{"formula": "post-perovskite magnesium metagermanate", "sg": "No. 63", "case": "(001) in-plane biaxial strain of -1%", "expt.": "unstrained MgGeO3 (Pbca): optical gap 5.68 eV (polycrystal, 295 K, diffuse reflectance)", "xc": "MN15", "calculated bandgap [eV]": 7.33}
{"formula": "Ag2PdCa3", "sg": "No. 123", "xc": "HSE06", "lowest zone-centre optic mode frequency (negative when imaginary) [1/cm]": 56.43}
{"formula": "ordered Hf0.5Zr0.5Mn2", "sg": "No. 216", "xc": "LDA", "N(E) within ~0.2 eV of EF [states/eV per atom]": 1.276, "spin polarization near the Fermi level [%]": 23.51, "largest atomic spin magnetic moment [μ_B]": 0.593}
{"formula": "CdSnMg2Se4", "sg": "No. 12", "case": "+1.5% (010) biaxial strain, out-of-plane dimension fixed", "xc": "GW (G0W0 from PBEsol)", "calculated bandgap [eV]": 0.76}
{"formula": "Al5In2P4As3", "sg": "No. 160", "xc": "GAM", "cell volume per atom [Å^3/atom]": 23.5}
{"formula": "SrFe2PAs", "sg": "I4mm", "xc": "LDA", "N(E) within ~0.4 eV of EF [states/eV per atom]": 0.680}
{"formula": "ScMgNaCl6", "sg": "No. 163", "xc": "r²SCAN+rVV10", "bulk elastic modulus [GPa]": 28}
{"formula": "Bi4Ta2O11", "sg": "P-1", "case": "Ta vacancy, site 2i at 0.41 0.2 0.69, in the growth that favours it most", "xc": "r²SCAN with HSE06 band edges", "defect formation energy E^f for a mid-gap Fermi level [eV]": 2.22}
{"formula": "IrPdSi2", "sg": "Pmc21", "xc": "r2SCAN", "elastic constant C11 [GPa]": 229, "elastic constant C12 [GPa]": 161, "elastic constant C13 [GPa]": 146, "elastic constant C22 [GPa]": 315, "elastic constant C23 [GPa]": 111, "elastic constant C33 [GPa]": 384}
{"formula": "BiUTe", "sg": "No. 129", "xc": "MACE-MPA-0 (machine-learned potential)", "E_f [eV atom⁻¹]": -0.43}
{"formula": "TcK5O4Cl2", "sg": "No. 38", "xc": "HSE06", "calculated minimum direct band gap [eV]": 2.79}
{"formula": "Li2SrSe2", "sg": "P-3m1", "xc": "r²SCAN+rVV10", "calculated bandgap [eV]": 3.32}